{"compound": "alpha-manganese selenide", "space_group": "Fm-3m", "method": "rSCAN", "remark": "not the ground state", "theoretical band gap [eV]": 0.0, "measured": "band gap = 2.5 eV (NaCl type)"}
{"compound": "orthorhombic calcium metatantalate", "system": "(010) surface plane, terminated by a half-occupied layer of CaO2 over O, from the bulk band edges", "method": "HSE06", "surface ionization energy [eV]": 7.9}
{"compound": "Ca1 Ga3 Mg1", "space_group": "Cmcm", "method": "r2SCAN", "bare plasma frequency ωpl [eV]": 4.63, "root-mean-square Fermi velocity [×10⁵ m/s]": 6.85, "figure of merit ρ0λ [×10⁻¹⁶ Ω m²]": 16.7, "ωp,min [eV]": 2.85, "largest intraband plasma frequency [eV]": 5.36, "best-axis ρλ [×10⁻¹⁶ Ω m²]": 12.6}
{"compound": "Pm-3m TmTl(100) on I-42m Cu2ZnGeSe4(001)", "method": "r²SCAN+rVV10", "shortest interfacial contact distance [angstrom]": 2.67, "interface dipole potential [eV]": -0.97}
{"compound": "C3 Ti2 Zn3 Zr4", "space_group": "C2/c", "method": "r2SCAN", "theoretical band gap [eV]": 0.0}
{"compound": "B4 Ti1", "space_group": "Immm", "method": "PBEsol", "E_f [eV per atom]": -0.3}
{"compound": "La10 O1 Se14", "space_group": "I4_1/acd", "system": "based on the r²SCAN-rVV10 crystal structure", "method": "PBEsol-1/2", "theoretical minimum direct band gap [eV]": 2.79}
{"compound": "La2YbSe4", "space_group": "I-42d", "method": "r²SCAN+rVV10", "ΔE_hull [meV/atom]": 2, "cohesive energy of the solid [eV per atom]": 5.41, "crystal density [g/cc]": 7.06, "formation energy per atom including spin-orbit coupling [eV per atom]": -2.327}
{"compound": "Al6 Sr5", "space_group": "P-6m2", "method": "r2SCAN", "remark": "metallic, and in good metals electrons carry most of the heat", "bulk modulus divided by modulus of rigidity": 1.66, "speed of sound (longitudinal) [km s⁻¹]": 4.59, "shear wave velocity [km s⁻¹]": 2.66, "vm [km s⁻¹]": 2.95, "Debye temperature TD [K]": 286, "minimum lattice contribution to the thermal conductivity [W/mK]": 0.58}
{"compound": "La1 O12 Sc4 Y3", "space_group": "Pm", "system": "temperature: 600 K", "method": "r2SCAN", "median MFP of heat-carrying phonons [nm]": 13, "median velocity of the phonons responsible for heat conduction [km s⁻¹]": 3.5, "median relaxation time τ of the heat carriers [ps]": 2.5}
{"compound": "alpha-germanium telluride", "space_group": "R3m", "method": "r²SCAN with spin–orbit coupling", "remark": "The undoped crystal's own electrons and holes change the coefficient by 10 μV/K or more up to 10¹⁸ per cm³ at 600 K and up to 10¹⁹ at 900 K, and the second set's often at heavier doping and lower temperature too. Those values hang on the gap, and on giving electrons and holes the same relaxation time. r2SCAN usually makes a gap too narrow. HSE06 gives these bands a gap of 0.61 eV", "intrinsic Seebeck coefficient along the a axis at 300 K [μV/K]": 249, "intrinsic Seebeck coefficient along the a axis at 600 K [μV/K]": 117, "intrinsic Seebeck coefficient along the a axis at 900 K [μV/K]": 44, "Seebeck coefficient along c at zero doping and T = 300 K [μV/K]": -398, "Seebeck coefficient along c at zero doping and T = 600 K [μV/K]": -192, "Seebeck coefficient along c at zero doping and T = 900 K [μV/K]": -132}
{"compound": "Ag1 Au1 Ba1 Ga2", "space_group": "Imm2", "method": "r2SCAN", "zz component of the Ba electric-field-gradient tensor in its principal axis system [×10²¹ V/m²]": -3.98, "quadrupole asymmetry parameter for barium": 0.07, "unsigned quadrupole coupling constant (QCC) of Ba [MHz]": 22.7, "highest nuclear quadrupole resonance frequency of barium [MHz]": 11.4, "zz component of the Ag electric-field-gradient tensor in its principal axis system [×10²¹ V/m²]": 8.37}
{"compound": "Bi2 O6 Sr1", "space_group": "P-31m", "system": "interstitial O (O_{i}) diffusion, path: the easiest", "method": "r²SCAN on a learned potential's paths", "migration energy barrier [eV]": 1.41}
{"compound": "Ge1 Hf4 Pt1", "space_group": "P4/mcc", "method": "r2SCAN", "interband contribution to ε2 at 3 eV": 12, "interband contribution to ε2 at 5 eV": 9.9}
{"compound": "As2 Cr1 V1 Zr2", "space_group": "Pmc2_1", "system": "(010) surface plane", "method": "r2SCAN", "surface energy per unit area [J/m2]": 1.9}
{"compound": "ordered Mg0.5Zn0.5TiO3", "space_group": "R3", "method": "a hybrid's calculation of manganese's light (HSE06 ΔSCF on r²SCAN+U's structure, scaled to measurement)", "Mn²⁺ emission energy [eV]": 1.71}